Task: estimate the DFT (r2SCAN) result for LaPd2Al4Si in P4/nmm (remark: metallic, and in good metals electrons carry most of the heat).
Answer: bulk over shear modulus 2.02, longitudinal sound speed 5.77 km/s, transverse sound speed 3.15 km/s, mean sound speed 3.52 km/s, Debye temperature 396 K and minimum lattice thermal conductivity 0.96 W/(m K)

Task: estimate the DFT (r2SCAN) result for Zr4RhZn in P4/mmm.
Answer: electrons outside the atoms per formula unit 0.30

Q: What does DFT-PBEsol give for SrIrZnGa in R3m?
A: The bulk modulus is 70 GPa.

Q: What does r2SCAN+rVV10 with HSE06 band edges give for the Te self-interstitial in rock-salt barium monotelluride?
A: The unpaired electrons (charge +2) is 0.00, the unpaired electrons (charge +1) is 1 and the unpaired electrons (charge 0) is 0.00.

Task: estimate the DFT (r2SCAN) result for the (111) surface of Sr8Rh5 in Pm-3m (ending in Rh over 4 Sr).
Answer: work function 2.53 eV

Q: What does r2SCAN+rVV10 give for KTl5Cl6 in C2/m?
A: The density is 5.53 g/cm³.

Task: estimate the DFT (r2SCAN) result for inverse Heusler Fe2CoGe (210).
Answer: surface energy 2.01 J/m2

Task: estimate the DFT (r2SCAN) result for LaCu2SnN in Cmcm.
Answer: states at Fermi level with spin-orbit coupling 0.26 per eV per atom

Task: estimate the DFT (r2SCAN) result for CrCoAs in Pnma.
Answer: states at the Fermi level per eV per atom of its element (Cr 3d) 0.49, states at the Fermi level per eV per atom of its element (Co 3d) 0.33, states at the Fermi level per eV per atom of its element (As 4s) 0.028 and states at the Fermi level per eV per atom of its element (As 4p) 0.17

Q: What does DFT (r2SCAN) give for CaAgGe2O6 in C2/c?
A: The nearest neighbours (Ge–O) is 1.73 Å, the nearest neighbours (Ag–O) is 2.09 Å and the nearest neighbours (Ca–O) is 2.29 Å.

Q: What does DFT-PBEsol give for InAl4AsSb4 in R3m (on the lattice of GaAl4AsSb4)?
A: The lowest optical phonon at the zone centre (negative if imaginary) is 31.74 cm⁻¹.

Task: estimate the hybrid DFT (HSE06) result for W on Hf's site next to a vacancy of Hf in HfZrO4 in Pc (an ordered alloy) (remark: W_Hf–v_Hf(-5) may not be converged; W_Hf–v_Hf can rearrange into a lower defect; v_Hf can rearrange into a lower defect; a level of W_Hf–v_Hf may be missing).
Answer: binding energy (positive if they attract) (W_Hf(-1) + v_Hf(-4) → W_Hf–v_Hf(-5)) -0.34 eV

Task: estimate the r2SCAN+rVV10 result for CeMo2O8 in P-3m1.
Answer: hole mass (in the ab plane) 3.3 m_e and hole mass (along c) 4.7 m_e

Q: What does DFT (r2SCAN) give for CaCu6Al6 in Immm?
A: The wavelength (dip in reflectance) is 480 nm and the reflectance (dip in reflectance) is 56 %.

Q: What does DFT (r2SCAN) give for ScGaTeO6 (201) in P42nm?
A: The surface energy is 1.41 J/m2.

Task: estimate the DFT (r2SCAN) result for La2Rh3 in Cmce.
Answer: unscreened plasma energy of free electrons 2.86 eV, least unscreened plasma energy over polarisations 1.86 eV, lowest plasmon 10.11 eV, sunlight absorbed by an opaque piece 42 %, daylight through a 10 nm film 18 % and width of hyperbolic range 0.00 eV

Q: What does hybrid DFT (HSE06) give for Y2CuTiS5 in Cmc21?
A: The calculated band gap is 1.64 eV.

Q: What does hybrid DFT (HSE06) give for CaLaRhNi in Amm2?
A: The volume is 22.6 Å³/atom.

Task: estimate the r2SCAN with HSE06 band edges result for a Sb vacancy in RhSbP in P21/c (remark: further charges may be stable).
Answer: transition level above valence band (0/-1) 0.54 eV and transition level below conduction band (0/-1) 0.19 eV

Task: estimate the DFT (r2SCAN) result for Hf on amorphous HfO2 (remark: a learned potential made the glass; this method failed a lab check: effective work function on HfO₂).
Answer: effective work function 3.453 eV

Task: estimate the DFT (r2SCAN) result for LaZn13 in Fm-3c.
Answer: energy of formation -0.25 eV/atom
As measured, it has a formation enthalpy of -277.2 kJ/mol (powder, 298 K, solution calorimetry in liquid tin).

Task: estimate the DFT (r2SCAN) result for NpCoC2 in Amm2.
Answer: net moment 0.00 μB/atom

Q: What does DFT (r2SCAN) give for Zr4C2BiS in P-6m2?
A: The electrons per atom (filled shells, Zr 4d) is 3.0, the band centre from the Fermi level (filled shells, Zr 4d) is -3.23 eV, the electrons per atom (filled shells, C 2p) is 3.3, the band centre from the Fermi level (filled shells, C 2p) is -3.53 eV, the electrons per atom (filled shells, Bi 6s) is 1.7 and the band centre from the Fermi level (filled shells, Bi 6s) is -11.69 eV.

Task: estimate the DFT (r2SCAN) result for FeCoB in Fmmm.
Answer: mean ε2 of the transitions between bands from 800 to 2500 nm 41.6, mean absorption of a small sphere in water from 700 to 1350 nm 4.5 μm² per μm³ and mean absorption of a small sphere in water from 400 to 700 nm 12.9 μm² per μm³

Task: estimate the DFT-PBEsol result for Sc10As3Te3 in P-62m.
Answer: shear modulus 48 GPa and Young's modulus 122 GPa

Q: What does PET-OMat-S (machine-learned potential) give for CsFe2P2 in I4/mmm?
A: The elastic constant C44 is 25.11 GPa, the Poisson's ratio (Hill average) is 0.204, the longitudinal speed of sound in a polycrystal is 4.304 km/s, the transverse speed of sound in a polycrystal is 2.625 km/s and the elastic Debye temperature is 314.5 K.

Q: What does r2SCAN+rVV10 give for K2CdUS4 in P2/m?
A: The nearest neighbours (U–S) is 2.69 Å, the nearest neighbours (Cd–S) is 2.75 Å and the nearest neighbours (K–S) is 3.10 Å.

Q: What does r2SCAN+rVV10 give for amorphous Ta50Ti40Bi10 oxide (remark: a learned potential made the glass)?
A: The electronic dielectric constant is 4.84 and the static dielectric constant is 24.5.

Q: What does DFT-PBEsol give for the (100) surface of USiS in P4/nmm (5.6 Å film)?
A: The density of states within about 0.2 eV of the Fermi level is 2.074 states/eV per atom, the spin polarisation near the Fermi level is 60.11 % and the largest spin moment on one atom is 1.673 μB.

Task: estimate the DFT (r2SCAN) result for half-Heusler HoPdBi.
Answer: states at Fermi level with spin-orbit coupling 0.015 per eV per atom

Q: What does DFT-PBEsol give for MgCu2-type PuNi2?
A: The volume is 14.2 Å³/atom.
In experiments on it, the volume is 15.29 Å³/atom (diffraction).

Q: What does optB86b-vdW give for orthorhombic gadolinium orthoaluminate?
A: The isotropic shear modulus is 115 GPa, the isotropic Young's modulus is 288 GPa, the isotropic Poisson's ratio is 0.252, the elastic constant C11 is 290 GPa, the elastic constant C12 is 120 GPa and the elastic constant C13 is 120 GPa.
Experimentally, it has a shear modulus of 120 GPa (perovskite, isotropic aggregate).